1. zinc blende cadmium(II) telluride (F-43m), biaxial ε_∥ = +2%, (001) plane: GGA-PBEsol lowest Γ-point phonon frequency excluding acoustic modes (imaginary reported as negative) 136.4 cm-1, Tr(κ_L)/3 at 300 K 6.266 W/mK, κ_L perpendicular to c at 300 K 6.349 W/mK, c-axis κ_lat at 300 K 6.100 W/mK, κ_l,avg (300 K, no isotope scattering) 6.400 W/mK; vs experiment: unstrained CdTe (F-43m): thermal conductivity = 0.06 W/(cm K) (300 K), thermal conductivity = 6.28 W/(m K) (lattice part), thermal conductivity = 7.5 W/(m K) (300 K)